Simulation summary

| compound | symmetry | theory | result | measured |
|---|---|---|---|---|
| trigonal ordered WTe0.5Se1.5 | #156 | HSE06 | calculated least direct gap 1.47 eV; calculated band gap with spin-orbit coupling 1.18 eV; calculated least direct gap with spin-orbit coupling 1.18 eV | - |
| walstromite (BaCa2Si3O9) | - | r2SCAN | calculated least direct gap 5.49 eV | - |
| monoclinic Li2CeS3 (lithium cerium sulfide) | #12 | HSE06 | calculated least direct gap 2.39 eV; calculated band gap with spin-orbit coupling 2.25 eV | - |
| trigonal HfW3O8 (hafnium tungsten oxide) | #156 | r2SCAN+U | calculated least direct gap 1.90 eV; calculated band gap with spin-orbit coupling 1.64 eV | - |
| NaGaGe2O6 pyroxene | - | HSE06 | calculated least direct gap 5.05 eV; calculated band gap with spin-orbit coupling 4.80 eV | - |
| BaTiSe3 | Cc | HSE06 | calculated least direct gap 0.60 eV; calculated band gap with spin-orbit coupling 0.61 eV; calculated least direct gap with spin-orbit coupling 0.61 eV | BaTiSe3 (P31c): band gap = 0.2 eV (lowest absorption edge in polarised infrared transmission) |
| tetragonal Cs2UI2Br4 | #139 | HSE06 | calculated least direct gap 3.01 eV | - |
| MgGeO3 ilmenite | - | HSE06 | calculated least direct gap 6.15 eV; density 4.97 g/cm³; energy above competing phases 14 meV/atom | density = 4.97 g/cm³ (ilmenite); MgGeO3 (Pbca): optical gap = 5.68 eV (polycrystal, 295 K, diffuse reflectance) |
| monoclinic C18H14N2 | #15 | r2SCAN+rVV10 | calculated least direct gap 1.73 eV | - |
| monoclinic K3Y2USe6 (potassium yttrium uranium selenide) | #12 | HSE06 | calculated least direct gap 1.23 eV | - |
| rhombohedral LaMgGeBr | #166 | HSE06 | calculated least direct gap 1.55 eV; calculated band gap with spin-orbit coupling 1.24 eV | - |
| MnSb2Te4 | C2/m | HSE06 | calculated least direct gap 1.10 eV; calculated band gap with spin-orbit coupling 0.91 eV | - |
| monoclinic Pu2Br2F3 | #12 | HSE06 | calculated least direct gap 1.54 eV | - |
| cubic Li4VF7 (lithium vanadium fluoride) | #216 | HSE06 | calculated least direct gap 3.79 eV | - |
| cubic AlN (aluminum nitride) | #216 | GW (G₀W₀@r2SCAN) | calculated least direct gap 6.30 eV; quasiparticle weight at valence top 0.80; quasiparticle weight at conduction bottom 0.84 | AlN (F-43m): smallest direct gap = 5.93 eV (film, spectroscopic ellipsometry) |
| monoclinic CuTa3O8 (copper tantalum oxide) | #14 | HSEsol | calculated least direct gap 2.48 eV; calculated band gap with spin-orbit coupling 2.36 eV; density 8.86 g/cm³; energy above competing phases 30 meV/atom | - |
| tetragonal ordered Cd0.5Zn0.5Te | #122 | GW (G₀W₀@r2SCAN) | calculated least direct gap 2.08 eV; quasiparticle weight at valence top 0.78; quasiparticle weight at conduction bottom 0.80; calculated band gap with spin-orbit coupling 1.83 eV; calculated least direct gap with spin-orbit coupling 1.83 eV | - |
| monoclinic K6H3ClF2 | #12 | HSE06 | calculated least direct gap 4.94 eV; calculated band gap with spin-orbit coupling 4.64 eV | - |
| monoclinic C11H16O2 | #4 | HSE06 | calculated least direct gap 4.85 eV; calculated band gap with spin-orbit coupling 4.81 eV | - |
| triclinic C12H8Br2N4Ni | #2 | HSE06 | calculated least direct gap 3.25 eV | - |
| orthorhombic Ca2GeO4 | #62 | HSE06 | calculated least direct gap 5.57 eV; calculated band gap with spin-orbit coupling 5.46 eV; density 3.54 g/cm³; energy above competing phases -44 meV/atom | density = 3.53 g/cm³ (γ, olivine type) |
| MgAl28O42 | P3 | HSE06 | calculated least direct gap 4.44 eV | - |
| Pd(NO3)2 | P21/c | GW (G₀W₀@r2SCAN) | calculated least direct gap 3.84 eV; quasiparticle weight at valence top 0.72; quasiparticle weight at conduction bottom 0.72; calculated band gap with spin-orbit coupling 3.83 eV; calculated least direct gap with spin-orbit coupling 3.83 eV | - |
| rhombohedral Cu2NiMn3O8 (copper nickel manganese oxide) | #166 | HSE06 | calculated least direct gap 0.82 eV | - |